Calculated properties

Crystal, Space group, System, experiment, Theory, Remark, Theoretical energy band gap [eV]
red bronze KMo3O9, C2/m, -, -, DFT-r2SCAN, -, 0.8
B4P3As, P3m1, "+1.2% shear, axes [11-20] and [1-100]", -, GFN1-xTB (tight binding), -, 2.3
BaSrS6, C2, 1:1 superlattice, -, DFT-HSE06, -, 2.3
ZnGa2SiAs4, I-42m, -, -, DFT-HSE06, -, 1.7
Y2AuZn, Pm, -, -, DFT-HSE06, -, 0.0
PbZn3Te4, R3m, -, -, DFT (LDA), -, 0.4
FePt3Cd2, P4/mmm, -, -, PBEsol+DMFT, -, 0.0
marcasite-type RuAs2, Pnnm, -, "band gap = 0.69 eV (powder, temperature-dependent resistivity)", GW (G₀W₀@r2SCAN), -, 0.8
TlGeF5, C2/c, -, -, DFT-HSE06, -, 5.6
Cs2CoO3, Cmce, -, -, DFT-r2SCAN, -, 1.4
Sr4IrSn8, Pmm2, -, -, DFT-r2SCAN, -, 0.0
InGa5P6, Pmm2, "+2.25% shear, axes [100] and [010]", -, HSE06@PBE, "doubtful: the k-points may have missed a band edge, or a crossing of bands", 2.1
In2SnSe, I-42d, start: HSE06, -, GW (G₀W₀@HSE06), -, 0.3
C5H11N3S, P21/c, -, -, DFT-HSE06, -, 4.0
Sc6WO12, R-3, -2.4% biaxial strain in the (0001) plane, -, DFT-HSE06, -, 4.8
Sr2ZnSb2, Ibam, -, -, r2SCAN+rVV10, -, 0.2